Calculated properties

LaPt2In7(103) surface in I4/mmm, outermost layer half a layer of La, subsurface In | r2SCAN | surface relaxation Δz of the outer La atoms (relative to the slab center, outward positive) -0.04 Å
Bi2GaSnTe6 in P-1 | r2SCAN+rVV10 | calculated density 6.74 g/cm³ | energy above the lowest-energy combination of other phases 41 meV atom⁻¹ | cohesive energy of the solid 2.91 eV/atom
MgPtAl in P-62m | r2SCAN | g(EF) 0.33 per eV per atom
nitrogen in Pa-3 | HSE06+D3(BJ) | photon energy at which the absorption coefficient reaches 10 μm⁻¹ 10.36 eV | R at 589 nm 2.415 % | refractive index n (λ = 589 nm) 1.368 | imaginary refractive index (589 nm) 0.000 | refractive index n (λ = 193 nm) 1.448 | imaginary refractive index (193 nm) 0.000; vs expt.: N2 (Pa-3): refractive index 1.22 (film, at 632.8 nm, 20 K)
alpha-sodium aluminum hydride, p-type carriers | r2SCAN + spin-orbit coupling | S (900 K, doping 1e+18 cm⁻³) 856 μV/K | S (900 K, doping 1e+19 cm⁻³) 658 μV/K | S (900 K, doping 1e+20 cm⁻³) 459 μV/K | S (900 K, doping 1e+21 cm⁻³) 261 μV/K
Cu2MgSnTe4 in I-42m, Mg monovacancy (VMg) | r2SCAN+rVV10 with HSE06 band edges (remark: further charges may be stable) | (0/-) thermodynamic transition level above the valence band edge 0.06 eV | (0/-) thermodynamic transition level below the conduction band edge 0.88 eV | (-/2-) thermodynamic transition level above the valence band edge 0.22 eV | (-/2-) thermodynamic transition level below the conduction band edge 0.71 eV
Eu3SbO6 in R-3 | r2SCAN | formation energy -2.79 eV/atom
KNa2SbBr6 in R3 | r2SCAN+rVV10 | hull distance 35 meV atom⁻¹ | cohesive energy of the solid 2.85 eV/atom | calculated density 3.53 g/cm³ | ΔEf with SOC -1.357 eV/atom
Sr3AlV2O9 in P-3m1 | r2SCAN+U | main component Vzz of the EFG tensor at Al 0.01 ×10²¹ V/m²
TaCoNiGa in F-43m | r2SCAN | calculated density 11.7 g/cm³
SrNiPtGa2 in P4/nmm | r2SCAN | g(EF) 0.50 per eV per atom
La8C8Cl5 in P2_1/c | r2SCAN | C–C nearest-neighbor distance 1.35 Å | La–C nearest-neighbor distance 2.43 Å | La–Cl nearest-neighbor distance 2.96 Å
Al3BN2P2 in P-4m2, +0.8% biaxial strain in the (001) plane | HSE06 | calculated min. direct gap 1.260 eV | strain energy 1.214 meV atom⁻¹ | average of the two in-plane principal stresses (tension taken as positive) 1.878 GPa
ThSi2-type yttrium disilicide in I4_1/amd, Zr as a dilute alloying solute | r2SCAN (remark: it replaces Y) | ΔH_soln (at solute saturation) 1.12 eV | volume change -7.7 Å³ per solute atom
KSi2N3 in Cmc2_1 | r2SCAN (remark: without LO-TO splitting) | ω_max(Γ) 1150 cm^-1
ordered In0.5Ga0.5P0.5Sb0.5 in R3m, on the lattice of InGaAsSb | r2SCAN | density of states within about 0.2 eV of the Fermi energy 0.106 states/eV per atom